{"formula": "Tl2InPaF8", "sg": "No. 119", "xc": "HSE06 hybrid DFT", "calculated min. direct gap [eV]": 3.62, "bandgap calculated with spin–orbit coupling (SOC) [eV]": 3.34, "calculated minimum direct band gap with spin-orbit coupling [eV]": 3.40}
{"formula": "double perovskite Cs2NaFeCl6", "xc": "r²SCANh", "calculated min. direct gap [eV]": 2.79, "lab value": "optical gap 2.1 eV (roughly, at room temperature, by optical absorption and photoluminescence, on a single crystal)"}
{"formula": "KN2SO2F5", "sg": "No. 11", "xc": "HSE06 hybrid DFT", "calculated min. direct gap [eV]": 5.54, "bandgap calculated with spin–orbit coupling (SOC) [eV]": 5.49}
{"formula": "CsBa2Br5", "sg": "No. 14", "xc": "HSE06 hybrid DFT", "calculated min. direct gap [eV]": 5.63, "bandgap calculated with spin–orbit coupling (SOC) [eV]": 5.48, "calculated minimum direct band gap with spin-orbit coupling [eV]": 5.48}